Computed values

With DFT (r2SCAN), we obtain for intermetallic NaPtGa2 [No. 225] a calculated bandgap energy of 0.00 eV.
With r2SCAN+rVV10, we obtain for barium silver aluminum germanide (BaAgAl2Ge) [No. 129] a calculated bandgap energy of 0.00 eV.
With DFT (PBEsol), we obtain for TiWRuAg [P4mm] a calculated bandgap energy of 0.00 eV.
As measured, CdS (P63mc) has a band gap of 2.5 eV. With PBE0, we obtain for wurtzite CdS [P63mc] a calculated bandgap energy of 2.87 eV.
With DFT (r2SCAN), we obtain for intermetallic Th3NiRh2 [No. 63] a calculated bandgap energy of 0.00 eV.
Experimentally, CaCd2P2 (P-3m1) has a band gap of 1.58 eV (powder, photoluminescence). With HSE06@PBE, we obtain for calcium cadmium phosphide (CaCd2P2) [No. 164] a calculated bandgap energy of 1.69 eV.
Calculations on BaGa2Po4 [No. 97] with r2SCAN+rVV10 yield a calculated bandgap energy of 0.10 eV.
With HSE06 with spin-orbit coupling, we obtain for CuHgTaTe4 [I-4] a calculated bandgap energy of 0.00 eV.
With DFT (r2SCAN), we obtain for LiInSi [F-43m] a calculated bandgap energy of 0.40 eV.
Calculations on ordered Ba0.5Sr0.5HfO3 [No. 65] with DFT (PBE) yield a calculated bandgap energy of 3.60 eV.
With DD-r2SCANH with spin-orbit coupling, we obtain for Ga5Al(BO3)6 [P-1] a calculated bandgap energy of 8.23 eV.
With GW (G₀W₀@r2SCAN), we obtain for Cs2MgHgF6 [Fm-3m] (start: r²SCAN) a calculated bandgap energy of 6.79 eV.
Experimentally, AgCl (rock-salt, Fm-3m) at ambient pressure has a band gap of 3.2 eV (300 K, indirect). With GFN1-xTB (tight binding), we obtain for B1 AgCl (at 4 GPa) a calculated bandgap energy of 1.82 eV.
With hybrid DFT (HSE06), we obtain for NaPrO2 [I41/amd] (remark: 4f levels left out) a calculated bandgap energy of 4.82 eV.
Calculations on ordered GeS0.25Se0.25Te0.5 [No. 6] with r2SCAN+rVV10 yield a calculated bandgap energy of 0.56 eV.
With PBE0@PBE, we obtain for a sheet of GaS a calculated bandgap energy of 3.95 eV.